First-principles data

NaCeMnS3 in Pnma / r2SCAN / mean atomic volume 22.9 Å^3/atom
NaNpS2 in R-3m / r2SCAN / mean atomic volume 24.2 Å^3/atom
Pt4MgGa5 in Cm / r2SCAN / mean atomic volume 16.5 Å^3/atom
AgGa(SO4)2 in C2/m / r2SCAN / mean atomic volume 12.3 Å^3/atom
C12H28B10Si2 in C2/m / r²SCAN+rVV10 / mean atomic volume 9.9 Å^3/atom
C14H15ClN2O in P-1 / r²SCAN+rVV10 / mean atomic volume 9.1 Å^3/atom
CaSn2Sb2 in R-3m / r²SCAN+rVV10 / mean atomic volume 30.4 Å^3/atom
Ra2HfTiO6 in Fm-3m / HSE06 / mean atomic volume 14.0 Å^3/atom
CaAl2O4 in P21 / r2SCAN / mean atomic volume 12.8 Å^3/atom [experiment: CaAl2O4 (P21/c): volume 12.73 Å³/atom (diffraction)]
BaPd2P in I4_1/amd / r²SCAN+rVV10 / mean atomic volume 25.5 Å^3/atom
ScBiO3 in Cc, (001) plane strained biaxially by -3% / HSE06 / mean atomic volume 13.2 Å^3/atom [experiment: unstrained ScBiO3 (C2): volume 13.73 Å³/atom (diffraction)]
Mg6ZnO7 in Immm / r2SCAN / mean atomic volume 9.3 Å^3/atom
Mg2Mn3O7 in P-1 / r2SCAN / mean atomic volume 10.6 Å^3/atom
Ce2Re2Si2C in C2/m / r2SCAN / mean atomic volume 18.2 Å^3/atom
Fe3Sn4 in C2/m / r2SCAN / mean atomic volume 19.0 Å^3/atom
Tl5Br4I in C2/m, (001) plane strained biaxially by +3% / PET-OMAD-S (machine-learned potential) / mean atomic volume 36.8 Å^3/atom